DFT results

1. Ho4Zn5Ge6 (Cmc21): r2SCAN convex hull distance ΔE$_{hull}$ 0.0 meV per atom, N(E$_F$) 0.08 per eV per atom, bare electronic specific heat coefficient γ 2.7 mJ/(mol K²), crystal density 8.06 g/cm^3
2. tetragonal PdO (P42/mmc): PBEsol entropy at 298.15 K 40.88 J/(mol K); vs experiment: standard entropy = 9.3 cal/(mol K) (298 K)
3. Ga$_2$Mg$_3$Sr$_2$ (C2/m): r2SCAN convex hull distance ΔE$_{hull}$ 56 meV per atom, cohesion energy 2.33 eV/atom, N(E$_F$) 0.41 per eV per atom, bare electronic specific heat coefficient γ 6.79 mJ/(mol K²), crystal density 3.36 g/cm^3
4. ZrSiO4 (I41/amd): first-order quasi-harmonic phonons in HSE06 (with r2SCAN's k-mesh correction) Reuss bound on the bulk modulus at 300 K calculated with the HSE06 hybrid functional 216.5 GPa, mean linear thermal expansion coefficient from 300 to 1000 K calculated with HSE06 4.0 ppm/°C, HSE06 direction-averaged linear CTE at 300 K 2.9 ppm/°C, Grüneisen γ (300 K, HSE06) 0.76, isobaric molar heat capacity at 300 K using the HSE06 hybrid functional 99.6 J/(mol K), (∂P/∂T)_V at 300 K (HSE06) 1.90 MPa/K; vs experiment: bulk modulus = 227.9 GPa (zircon, single crystal, 298 K, adiabatic, nonmetamict), linear thermal expansion coefficient = 4.2 10⁻⁶/K (zircon, 273 to 1273 K, mean over range), Grüneisen parameter = 0.99 (zircon, from thermal expansion, bulk modulus and specific heat, from elastic constants), heat capacity = 101 J/(mol K) (zircon, 294 to 324 K, mean over range)
5. WNiSe$_4$ (P2/c), -0.75% [100] uniaxial strain: PBEsol+DMFT Sommerfeld coefficient 12.276 mJ/(mol K²)
6. PdNiSrP$_2$ (I$\bar{4}$m2): r2SCAN convex hull distance ΔE$_{hull}$ 81 meV per atom, cohesion energy 4.29 eV/atom, N(E$_F$) 0.42 per eV per atom, bare electronic specific heat coefficient γ 5.00 mJ/(mol K²), crystal density 6.33 g/cm^3
7. amorphous Si83Zr17 oxide: r2SCAN+rVV10 (remark: a learned potential made the glass) vibrational entropy at 300 K 1.80 k_B per atom, ZPVE 98.6 meV per atom
8. AlSiCN (P3m1): r2SCAN wavenumber of the lowest-lying optical phonon at the Brillouin zone centre (negative if imaginary) 258.3 cm⁻¹, α$_V$/3 (300 K) 2.598 ppm/°C, linear thermal expansivity normal to the c-axis at 300 K 2.677 ppm/°C, linear expansion coefficient α$_{∥c}$ at 300 K 2.440 ppm/°C, Grüneisen constant γ at 300 K 0.749, C$_p$ at 300 K 56.64 J/(mol K)
9. VTiB$_2$ (Amm2): r2SCAN convex hull distance ΔE$_{hull}$ 17 meV per atom, cohesion energy 6.33 eV/atom, N(E$_F$) 0.47 per eV per atom, bare electronic specific heat coefficient γ 4.44 mJ/(mol K²), crystal density 5.14 g/cm^3
10. Zr$_3$Sc$_2$Ge$_4$ (P2$_1$/c): r2SCAN convex hull distance ΔE$_{hull}$ 24 meV per atom, cohesion energy 5.42 eV/atom, N(E$_F$) 0.59 per eV per atom, bare electronic specific heat coefficient γ 12.51 mJ/(mol K²), crystal density 6.13 g/cm^3
11. PdNiNa$_2$H$_6$ (Fm$\bar{3}$m): r2SCAN convex hull distance ΔE$_{hull}$ 1 meV per atom, cohesion energy 2.75 eV/atom, N(E$_F$) 0.13 per eV per atom, bare electronic specific heat coefficient γ 3.2 mJ/(mol K²), crystal density 4.31 g/cm^3
12. GaSr$_4$P (Cmmm): r2SCAN convex hull distance ΔE$_{hull}$ 78 meV per atom, cohesion energy 2.86 eV/atom, N(E$_F$) 0.35 per eV per atom, bare electronic specific heat coefficient γ 4.98 mJ/(mol K²), crystal density 2.96 g/cm^3
13. Ti3HfCN3 (P4/mmm): PBEsol+DMFT Sommerfeld coefficient 8.456 mJ/(mol K²)
14. Eu$_2$Li (I4/mmm): r2SCAN convex hull distance ΔE$_{hull}$ 9 meV per atom, cohesion energy 1.97 eV/atom, N(E$_F$) 1.12 per eV per atom, bare electronic specific heat coefficient γ 7.92 mJ/(mol K²), crystal density 4.80 g/cm^3
15. Al$_2$Ag$_2$Se$_3$S (C2): PET-OMAD-S (machine-learned potential) α$_V$/3 (300 K) 10.66 ppm/°C, Grüneisen constant γ at 300 K 0.980, C$_p$ at 300 K 184.88 J/(mol K), entropy at 298.15 K 291.84 J/(mol K)
16. Sn$_2$NaAs$_2$ (R$\bar{3}$m): r2SCAN+rVV10 convex hull distance ΔE$_{hull}$ 0.0 meV per atom, cohesion energy 3.16 eV/atom, N(E$_F$) 0.30 per eV per atom, bare electronic specific heat coefficient γ 3.60 mJ/(mol K²), crystal density 5.35 g/cm^3, spin-orbit-corrected formation energy per atom -0.322 eV/atom; vs experiment: Sommerfeld coefficient = 3.97 mJ/(mol K²) (by relaxation calorimetry, on single crystals)